triclinic SbS₂F₇ (P1); hybrid DFT (HSE06); computed energy gap: 2.3 eV
Rb3NaBr4 (Pm-3m); WC; computed energy gap: 3.9 eV
rhombohedral barium titanium oxide; GW (G0W0 from LDA); computed energy gap: 3.9 eV [experiment: BaTiO3 (P4mm): band gap = 3.2 eV]
monoclinic SnPbSeTe (P2₁/m), ε_biax = -2.4% in the (100) plane; DFT-PBEsol; computed energy gap: 0.0 eV
rhombohedral Ba₂Y₂Cu₁₃ (R3̄m); DFT (r2SCAN); computed energy gap: 0.0 eV
orthorhombic YMnCo (Imma); DFT-PBEsol; computed energy gap: 0.0 eV
tetragonal AgZn₂BS₄ (I4̄); hybrid DFT (HSE06); computed energy gap: 2.8 eV
orthorhombic LiBaI₃ (Imma); r2SCAN+rVV10; computed energy gap: 3.6 eV
Li4HgP2 (R-3m); hybrid DFT (HSE06); computed energy gap: 1.1 eV
Hf2InC (P63/mmc), on the lattice of Ti2InC; DFT (r2SCAN); computed energy gap: 0.0 eV [experiment: unstrained Hf2InC (211 MAX phase, P63/mmc): band gap = 0 eV (a metal, no gap)]
hexagonal PbZnS₂ (P6₃mc); HSE06@PBE; computed energy gap: 1.3 eV
trigonal AlBN₂ (P3m1); GW (G0W0 from PBE); computed energy gap: 5.6 eV
hexagonal AuRhO₂ (P6₃/mmc); hybrid DFT (HSE06); computed energy gap: 1.7 eV
rhombohedral Li₄SrP₂ (R3̄m); DFT (r2SCAN); computed energy gap: 1.4 eV
orthorhombic BaS₂O₃ (Pnma); hybrid DFT (HSE06); computed energy gap: 5.0 eV
monoclinic lithium indium diphosphate (P2₁); DFT (r2SCAN); computed energy gap: 5.0 eV
monoclinic Li₄CuCl₅ (P2/m); hybrid DFT (HSE06); computed energy gap: 4.4 eV
tetragonal LaTcSi₃ (I4mm); DFT-PBEsol; computed energy gap: 0.0 eV
monoclinic SrP₂ (P2₁/m); HSE06 with spin-orbit coupling; computed energy gap: 0.0 eV [experiment: SrP2 (P21/c): band gap = 1.3 eV (UV-vis spectroscopy)]
NaLu2HF6 (P1); hybrid DFT (HSE06); computed energy gap: 6.4 eV
ferroelectric orthorhombic zirconium oxide(010) surface, 10.1 Å thick film; DFT-PBEsol; computed energy gap: 3.3 eV [experiment: bulk ZrO2 (phase not stated): band gap = 5.8 eV (indirect)]
rhombohedral TlLuS₂ (R3̄m); hybrid DFT (HSE06); computed energy gap: 1.7 eV
B4 magnesia, at the lattice parameters of ZnO; DFT-PBEsol; computed energy gap: 3.6 eV [experiment: unstrained MgO (Fm-3m): band gap = 7.8 eV]
ceria (cerium(IV) oxide) (Fm3̄m), under an applied pressure of 4 GPa; hybrid DFT (HSE06); computed energy gap: 3.7 eV [experiment: CeO2 (fluorite, Fm-3m) at ambient pressure: band gap = 3.25 eV (powder, diffuse reflectance)]
barium monoferrite (BaFe2S4) (I4/m); hybrid DFT (HSE06); computed energy gap: 2.3 eV
Cs2Hg3I6Br2 (Cm); DFT (r2SCAN); computed energy gap: 2.3 eV
trigonal YScAlN₃ (P3m1); GW (G0W0 from PBE); computed energy gap: 1.0 eV
tetragonal NaLi₂AsS₄ (I4̄2m); DFT (r2SCAN); computed energy gap: 2.3 eV
monoclinic NaMo₂O₄ (C2/m); DFT (r2SCAN); computed energy gap: 0.0 eV
cubic PdAuCu₆ (Fm3̄m); DFT (r2SCAN); computed energy gap: 0.0 eV
Ta2Re (P-3m1); DFT (r2SCAN); computed energy gap: 0.0 eV
2H-GeSi; hybrid DFT (HSE06); computed energy gap: 1.0 eV [experiment: Si0.5Ge0.5 (alloy, amorphous): optical gap = 1.45 eV (film, hydrogenated a-Si,Ge:H, about 50 at.% Ge, glow discharge, Tauc plot)]